First-principles data

At the r2SCAN level, V6BaSe8 in R-3, #148 shows a formation energy of -1.11 eV/atom.
According to r2SCAN, Sn4AuCr in P4/mcc, #124 has a nearest neighbours (Au–Sn) of 2.77 Å and a nearest neighbours (Cr–Sn) of 2.83 Å.
At the r2SCAN level, CaAg3Al2 in P6/mmm shows a plasma frequency of 5.59 eV, a rms Fermi velocity of 8.35 ×10⁵ m/s, a resistivity times mean free path of 14.1 ×10⁻¹⁶ Ω m², a lowest plasma frequency of 4.96 eV, a highest plasma frequency of 6.68 eV and a resistivity times mean free path along best axis of 11.3 ×10⁻¹⁶ Ω m².
According to r2SCAN, ScPdPtAg in Pmmm has a volume of 16.3 Å³/atom.
At the r²SCAN+rVV10 level, Sc2Te3 (scandium sesquitelluride) in Immm, #71 (T/K = 300) shows a lattice thermal conductivity of 5.3 W/(m K), an isotopically pure lattice thermal conductivity of 5.4 W/(m K), a lattice thermal conductivity in 100 nm grains of 3.3 W/(m K), a lattice thermal diffusivity of 4.0 mm²/s, an isochoric heat capacity of 1.33 MJ/(m³ K) and a heat capacity weighted anharmonic linewidth percent of frequency of 2.0.
At the r2SCAN level, SnCu5 in C2, #5 shows an elastic constant (C46) of -3.5 GPa.
According to r2SCAN, Sn6InZnCo12MnZr7 in Imm2, #44 has a calculated band gap of 0.00 eV.
According to HSE06, Sc(H2PO4)3 in R3c has a calculated least direct gap of 7.35 eV and a calculated band gap with spin-orbit coupling of 7.35 eV.
According to LDA, ε-indium(II) selenide (+2.25% [1-100]/[0001] shear strain) has a lowest optical phonon at the zone centre (negative if imaginary) of 16.93 cm⁻¹.
According to r²SCAN+U, Fe2Ti3VP6O24 in P1, #1 has an elastic constant (C11) of 207 GPa, an elastic constant (C12) of 110 GPa, an elastic constant (C13) of 102 GPa, an elastic constant (C22) of 202 GPa, an elastic constant (C23) of 112 GPa and an elastic constant (C33) of 222 GPa.
At the r²SCAN+rVV10 with HSE06 band edges level, a selenium self-interstitial (Se_i) in Cd3Mg2Se5 in I-4m2, #119 (in the growth environment that most promotes this defect) shows a formation energy with Fermi level at valence band top (charge +2) of 1.04 eV, a formation energy with Fermi level at valence band top (charge +1) of 1.12 eV, a formation energy with Fermi level at valence band top (charge 0) of 1.58 eV, a formation energy with Fermi level at valence band top (charge -1) of 4.31 eV and a formation energy with Fermi level at valence band top (charge -2) of 6.65 eV.
At the r²SCAN+rVV10 level, Ac5BaTe8 in I-4, #82 shows a bulk modulus of 50 GPa.
According to r²SCAN+rVV10, Cd4Pd in I4/m, #87 has a net magnetic moment of 0.00 μB/atom.
According to r2SCAN, LuRhGe in Pnma has a mean interband ε2 from 800 to 2500 nm of 29.
According to r2SCAN, MgZn2S3 in Imm2 (remark: signs depend on the cell's orientation) has a second-harmonic coefficient (d31) of -6.16 pm/V, a second-harmonic coefficient (d32) of 5.76 pm/V and a second-harmonic coefficient (d33) of -0.47 pm/V.
At the r²SCAN+rVV10 level, Sr2ZnP2 in Ibam shows a rms displacement at 298 K (Sr, a) of 0.105 Å, a rms displacement at 298 K (Sr, b) of 0.098 Å, a rms displacement at 298 K (Sr, c) of 0.101 Å, a rms displacement at 298 K (Zn, a) of 0.097 Å, a rms displacement at 298 K (Zn, b) of 0.104 Å and a rms displacement at 298 K (Zn, c) of 0.096 Å.
At the r²SCAN+rVV10 level, trigonal germanium dioxide (10-10) on lanthanum gallate (110) shows a work of separation of 2.74 J/m², a shortest distance across of 1.77 Å and an interface dipole of 3.80 eV.
According to r2SCAN, K2EuF6 in Immm has a nearest neighbours (Eu–F) of 2.18 Å and a nearest neighbours (K–F) of 2.66 Å.
At the r2SCAN level, Hg2GeO4 in Fddd, #70 shows an elastic constant (C44) of 8.7 GPa, an elastic constant (C55) of 42.0 GPa and an elastic constant (C66) of 13.3 GPa.
At the rVV10 level, InSiTe3 in P-31m, #162 (-1.6% uniaxial deformation along [1-100]) shows a lowest optical phonon at the zone centre (negative if imaginary) of 26.72 cm⁻¹.
According to r²SCAN+rVV10, CdIn4Sb4Se in R3m (at 300 K) has a lattice thermal conductivity within one 100 nm grain (a) of 3.3 W/(m K), a lattice thermal conductivity within one 100 nm grain (b) of 3.3 W/(m K) and a lattice thermal conductivity within one 100 nm grain (c) of 2.2 W/(m K).
At the HSE06 level, AuTa4SiC2 in P-6m2, #187 shows a formation energy of -0.58 eV/atom.
At the r2SCAN level, PtIr2La5 in Cmcm, #63 shows an electrons per atom (filled shells, La 5d) of 2.0, a band centre from the Fermi level (filled shells, La 5d) of -2.31 eV, an electrons per atom (filled shells, La 4f) of 0.2, a band centre from the Fermi level (filled shells, La 4f) of -2.50 eV, an electrons per atom (filled shells, Ir 5d) of 8.0 and a band centre from the Fermi level (filled shells, Ir 5d) of -2.84 eV.
According to r²SCAN shifted to the HSE06 gap, Cs3O3N in I4cm, #108 has a calculated onset above band gap of 0.03 eV, an onset of direct absorption at 10 per μm of 1.41 eV, a direct absorption at 589 nm of 3.2 per μm and an efficiency of an ideal solar cell 0.5 μm thick by direct absorption of 24.6 %.
At the r2SCAN level, ZnAuSrGe2 in I-4m2, #119 shows a plasma frequency of 4.95 eV, a rms Fermi velocity of 9.16 ×10⁵ m/s, a resistivity times mean free path of 18.9 ×10⁻¹⁶ Ω m², a lowest plasma frequency of 4.62 eV, a highest plasma frequency of 5.11 eV and a resistivity times mean free path along best axis of 18.0 ×10⁻¹⁶ Ω m².
According to r2SCAN, NbSc6Te2 in P-62m, #189 has an electrons per atom (filled shells, Te 5p) of 4.6 and a band centre from the Fermi level (filled shells, Te 5p) of -4.75 eV.
According to LDA, ScRbTe2 in P63/mmc, #194 (remark: doubtful) has a mean electronic relative permittivity of 8.877 and a long-wavelength refractive index (mean over directions) of 2.979.
According to DD-RSH-CAM, tin on the arsenic site (SnAs) in GaAs (gallium monoarsenide) has a zero phonon line (electron capture at charge 0) of 0.98 eV, a relaxation energy (electron capture at charge 0) of 0.23 eV, a mean phonon energy (electron capture at charge 0) of 28 meV, a lower bound on the Huang Rhys factor (electron capture at charge 0) of 8.2, a classical barrier to nonradiative capture (electron capture at charge 0) of 0.63 eV and an emission peak if radiative (electron capture at charge 0) of 0.76 eV.
At the r²SCAN+rVV10 level, Cu3As2 in P-421m, #113 shows a volume of 16.4 Å³/atom.
At the r2SCAN level, GaPd9Ta2 in P4/mmm, #123 shows a states at the Fermi level per eV per atom of its element (Ta 5d) of 1.73, a states at the Fermi level per eV per atom of its element (Pd 4d) of 0.25, a states at the Fermi level per eV per atom of its element (Ga 4s) of 0.018 and a states at the Fermi level per eV per atom of its element (Ga 4p) of 0.79.
Experimentally, MnFe2Ge (hexagonal DO19, P63/mmc) has a saturation moment per atom of 1.255 μB (5 K, vibrating sample magnetometry). According to r2SCAN, MnFe2Ge in Fm-3m, #225 has a net magnetic moment of 0.00 μB/atom.
At the r2SCAN level, GaNi8Si2 in C2/m, #12 shows a colour CIELAB (L*) of 80, a colour CIELAB (a*) of 1, a colour CIELAB (b*) of 9 and a colour CIELAB (C*) of 9.